DFT results

calcium yttrium titanium oxide (CaYTi2O6) (space group Imm2, orthorhombic) (double counting: following, kelvin: 600) was studied in PBEsol+DMFT at 600 K, paramagnetic, where its energy gap from paramagnetic DMFT equals 0.0 eV, its DMFT mass enhancement equals 1.6, its γ_DMFT per f.u. equals 16.7 mJ/(mol K²), its DMFT long-time local moment along one axis in the paramagnetic state, maximum over sites equals 0.3 Bohr magnetons and its maximum DMFT instantaneous local moment √⟨m_z²⟩ equals 1.26 Bohr magnetons.

Within PET-OMAD-S (machine-learned potential), B3PAsSb (space group Imm2, orthorhombic) is found to have an elastic Debye temperature θ_D of 589.8 K.

Sb substituting for W (SbW) in ordered W0.5Mo0.5Se2 (space group P-6m2, hexagonal) (1 of 4 replaced) was studied in rev-vdW-DF2, where its calculated gap between the highest occupied and lowest unoccupied levels equals 0.000 eV.

An atomically thin sheet of BiSbTe3 (space group P2/m, monoclinic) (1-layer) was studied in PBE+D3, where its cleavage energy E_cl equals 0.34 J m⁻².

Mg4B6O13 (space group I-43m, cubic) was studied in HSE06, where its calculated bandgap equals 6.74 eV.

Within r2SCAN+U, lithium iron silicate (space group P2/c, monoclinic) is found to have a calculated direct band gap of 3.34 eV.

Within r2SCAN, Cs2BrClF8 (space group Immm, orthorhombic) is found to have a hole Fröhlich coupling constant α of 14.71, a ⟨ħω_LO⟩ of 30 meV, an electronic dielectric constant used for the polaron calculation of 2.45 and a zero-frequency permittivity ε(0) used in polaron modelling of 7.0.

ordered PdCd0.5Zn0.5 (space group P4/mmm, tetragonal) was studied in r2SCAN, where its net magnetization equals 0.00 μB/atom.

bismuth tellurobromide (space group P3m1, trigonal) was studied in r2SCAN, of the electrons alone, where its birefringence equals 0.817 and its RI equals 2.992.

Within r2SCAN, calcium zinc nitride (CaZn2N2) (space group I4/mmm, tetragonal) is found to have a crystallographic density D_x of 5.18 g/cm³ and an E_coh of 3.16 eV atom⁻¹.

Within MACE-MPA-0 (machine-learned potential), ZrSiC2 (space group P3m1, trigonal) (remark: without LO-TO splitting) is found to have a top zone-centre optical mode of 650 1/cm.

Within PBE, Mg2Si (space group Fm-3m) (-0.8% uniaxial strain along [111]) is found to have a cell volume per atom of 21.7 A^3/atom. In the lab, unstrained Mg2Si (Fm-3m) shows a volume of 21.22 Å³/atom (diffraction).